Simulation summary

| Crystal | Space group | Case | Functional | Result | observed |
|---|---|---|---|---|---|
| NaCl-type HfC | - | [001] axis strained uniaxially by +1.5% | GGA-PBEsol | DOS near EF (about ±0.2 eV) 0.146 states/eV per atom; Drude plasma energy ħω_p averaged over directions 3.559 eV; free-carrier plasma energy in the ab plane 3.540 eV; intraband plasma frequency ωp (E ∥ c) 3.597 eV; ρ × λ (directional average) 27.05 10⁻¹⁶ Ω m²; in-plane ρλ product 27.64 10⁻¹⁶ Ω m² | - |
| Sr2ZnO2Cl2 | I4/mmm, no. 139 | - | HSE | calculated E_gap 3.36 eV | band gap = 3.66 eV (powder, 295 K, diffuse reflectance) |
| fluorite-type AuGa2 | - | under an applied pressure of 10 GPa | GGA-PBEsol | lowest q = 0 optical phonon frequency ν_opt (minus sign if imaginary) 170.9 cm-1; conduction-electron mean free path at 300 K 13.28 nm | - |
| Na2B2Se7 | C2/c | - | r2SCAN+rVV10 | total magnetic moment per atom 0.00 μB/atom | - |
| C15 CaAl2 | Fd-3m | - | GGA-PBEsol | DOS near EF (about ±0.2 eV) 0.469 states/eV per atom; polycrystalline shear modulus in the Voigt-Reuss-Hill approximation 45.00 GPa; Young's modulus (Voigt–Reuss–Hill average) 107.7 GPa; C11 118.0 GPa; C12 29.85 GPa; C44 45.62 GPa | Young's modulus = 85.5 GPa (nanoindentation), C11 = 97 GPa |
| YZrAl3C4 | P6_3mc, no. 186 | - | r²SCAN | total magnetic moment per atom 0.00 μB/atom | - |
| Ti3Sn | Pm-3n, no. 223 | NSP calculation | r²SCAN | ρ 6.10 g/cc; cohesive energy (E_coh) 4.64 eV/atom; DOS(EF) 1.684 per eV per atom | Ti3Sn (P63/mmc): density = 6 g/cm³ |
| RbKTe | F-43m | - | PET-OMAD-S (machine-learned potential) | formation enthalpy -0.99 eV/atom | - |
| delafossite CuInO2 | R-3m | at 6 GPa | GGA-PBEsol | V/N 13.0 Å³/atom | CuInO2 (R-3m) at ambient pressure: volume = 13.60 Å³/atom (diffraction) |
| EuAg4Al | P-6m2 | - | r²SCAN | total magnetic moment per atom 1.20 μB/atom | - |
| NO2 | P1, no. 1 | NSP calculation | r2SCAN+rVV10 | formation enthalpy -0.14 eV/atom | - |
| rocksalt CaS | Fm-3m, no. 225 | uniaxially strained by +2% along [001], zero transverse strain | PBE+D4 | harmonic mean of the directional hole effective masses 0.500 mₑ; E_strain 3.400 meV atom⁻¹; applied uniaxial stress (σ > 0 for tension) 2.425 GPa | - |